DFT results

crystal & space group & case & method & remark & result & experiment \\
\hline
GaP doped to 10^18.5 cm⁻³ with zinc, grown at 1000 °C in 10^−2 bar of hydrogen with the anion chemical potential a fraction 0.6 of the way from the anion-poor to the anion-rich limit, and subsequently annealed at 500 °C & - & - & VASP (PBEsol with hybrid band edges) & - & base-10 logarithm of the hole concentration per cm³ 18.35; log10 of the solid solubility limit in atoms/cm³ 19.86; supersaturation of the dopant -0.560 eV & - \\
Ag2Ga & P-6m2 & - & r2SCAN & - & density ρ 9.25 g/cm^3; atomization energy per atom 2.82 eV per atom; DOS(E$_{F}$) 0.273 per eV per atom & - \\
PtSnS & Pca2$_{1}$ & - & HSE06 & - & calculated direct band gap 1.23 eV & - \\
Li$_{6}$MgBr$_{6}$Cl$_{2}$ & Fm$\bar{3}$m & - & r2SCAN & without LO-TO splitting & maximum zone-center phonon frequency (no LO-TO splitting) 363 cm-1 & - \\
GaCo4Ce & No. 187 & - & r2SCAN & - & E$_{form}$ -0.12 eV per atom & - \\
Li$_{2}$NiF$_{6}$ & P4$_{2}$/mnm & - & r2SCAN & - & density ρ 3.50 g/cm^3; E$_{hull}$ (compound itself excluded from the hull) 9 meV atom⁻¹; atomization energy per atom 3.88 eV per atom & - \\
GdAuTl & F-43m & - & r2SCAN & - & atomic volume 26.6 A^3/atom & - \\
Li$_{4}$Ga$_{3}$Si$_{3}$O$_{12}$Cl sodalite & - & - & r2SCAN+rVV10 & - & frequency of the lowest-lying optic mode at the zone centre 97 cm-1; max. Gamma-point phonon frequency (incl. LO/TO splitting) 1020 cm-1 & - \\
SbSeBr & P3m1 & - & r2SCAN+rVV10 & - & m$_{h}$* along the heaviest direction 1.00 m_0; density of states effective mass of holes m$_{dh}$ 2.00 m_0; vertical energy spacing from the valence band edge to the next band below 1.68 eV; minimum energy spacing between the highest and second-highest valence bands near the band edge 1.53 eV; avg. intralayer hole eff. mass 1.00 m_0 & - \\
EuCu$_{4}$P$_{3}$ & P4/mmm & - & r2SCAN & - & density ρ 6.94 g/cm^3; E$_{hull}$ (compound itself excluded from the hull) -10 meV atom⁻¹; atomization energy per atom 4.00 eV per atom; DOS(E$_{F}$) 0.30 per eV per atom & - \\
rock-salt AgCl & - & - & PBE0 & - & atomic volume 22.0 A^3/atom & volume = 21.33 Å³/atom (diffraction) \\
Ba$_{2}$GeSe$_{4}$ & P2$_{1}$/m & - & PBE & - & E$_{form}$ -1.36 eV per atom & - \\
D022 VAl$_{3}$ & I4/mmm & - & LDA & - & D(E) averaged from about 0.2 eV below to about 0.2 eV above E$_{F}$ 0.203 states/eV per atom; mean magnitude of the group velocity on the Fermi surface 2.172 10⁵ m/s & - \\
RuCuAl$_{2}$ & P4/mmm & - & PET-OMAD-S (machine-learned potential) & - & bulk modulus 159 GPa & - \\
Be3ZnPo4 & I-42m & - & r2SCAN & - & E$_{form}$ -0.17 eV per atom & - \\
InSbSTe2 & R3m & sheet, 1 layer & MS2 & doubtful & CBM depth below vacuum 5.22 eV & - \\
Ra$_{2}$CuAsF$_{2}$ & P6$_{3}$/mmc & - & the Wannier-Mott model (on r2SCAN's masses and permittivity) & - & excitonic binding energy E$_{B}$ from the Mott–Wannier model 0.041 eV; Wannier-Mott exciton radius 28.3 Å & - \\
Cs$_{2}$RbHgF$_{5}$ & Pmc2$_{1}$ & - & r2SCAN & - & E$_{form}$ -2.48 eV per atom & - \\
Zr2Ir & I4/mcm & - & r2SCAN & - & atomic volume 20.4 A^3/atom & - \\
TaGaN2 & P3m1 & - & r2SCAN+D3(BJ)-ATM & - & D(E) averaged from about 0.2 eV below to about 0.2 eV above E$_{F}$ 0.409 states/eV per atom; mean magnitude of the group velocity on the Fermi surface 3.986 10⁵ m/s; unscreened plasma energy averaged over polarisation directions 3.994 eV; intraband plasma frequency ω$_{p}$ (E ∥ ab) 3.603 eV; Drude plasma energy ħω_p along the c axis 4.679 eV; ⟨ρλ⟩ (orientational average) 13.44 10⁻¹⁶ Ω m² & - \\
LiGaCl$_{4}$ & P2$_{1}$/c & - & r2SCAN+rVV10 & - & net magnetization 0.00 μ_B/atom & - \\
MgCrO4 & Cmcm & - & HSE06 & - & calculated direct band gap 3.87 eV & - \\
ordered Sn$_{0.25}$Si$_{0.75}$ & P3m1 & under biaxial strain of -2.4% in the (0001) plane, other dimensions fixed & RPBE & - & strain energy per atom 15.14 meV atom⁻¹; average of the two in-plane principal stresses (tension taken as positive) -4.351 GPa & - \\
zinc-blende InP (1 1 0) surface & F$\bar{4}$3m & thickness t = 12.6 Å & HSE06@PBE & - & valence band maximum below the vacuum level 5.58 eV & surface ionisation energy = 5.69 eV ((110) face, photoelectric threshold) \\
CsRbH2 & P4/mmm & - & r2SCAN & - & direction-averaged hole mass m$_{h}$ (harmonic mean) 0.782 m_0; CsH–RbH mixing energy (Fm$\bar{3}$m endmembers as reference) 12.98 meV atom⁻¹ & - \\
Ga$_{4}$GeS$_{4}$ & I$\bar{4}$ & - & r2SCAN & - & net magnetization 0.00 μ_B/atom & - \\
Ba$_{2}$NH & R$\bar{3}$m & - & PBEsol & - & lattice constant a 3.967 Å; unit cell dimension c 20.44 Å; density ρ 5.178 g/cm^3; mean nearest-neighbour distance 2.798 Å; minimum distance from N to its nearest neighbors 2.737 Å; maximum first-shell N–neighbour separation r$_{max}$ 2.737 Å & a = 4.026, c = 20.493 Å (293 K, diffraction) \\
KIr$_{2}$P$_{2}$ & I4/mmm & wavelength: 633, thickness: 10 & PBEsol & - & minimum plasma energy over polarizations 1.60 eV; width of the transparency window above the lowest plasmon 0.00 eV; reflectivity R(λ = 633 nm) 36 %; −ε′/ε″ (633 nm) 0.00; L* colour parameter 67; redness (a*) 1 & - \\
NbAl$_{2}$Ir & P4/mmm & - & r2SCAN & - & elastic Debye temperature θ$_{D}$ 391.0 K & - \\
RuRhAgCu & F$\bar{4}$3m & in the unit cell of RuRhAgAl & PBEsol & - & calculated E$_{g}$ 0.00 eV & - \\
AlB2-type ScB2 & P6/mmm & at 15 GPa & PBEsol & - & bulk modulus 256 GPa & ScB2 (P6/mmm): bulk modulus = 196 GPa (powder, high-pressure X-ray diffraction) \\
CdZn$_{3}$SSe$_{3}$ & R3m & neutral $\mathrm{V_{S}}$ defect, calculated in a cell of 32 atoms & LDA & - & mean outward NN displacement Δr around the defect -0.222 Å; maximum atomic displacement in the host lattice 1.079 Å & - \\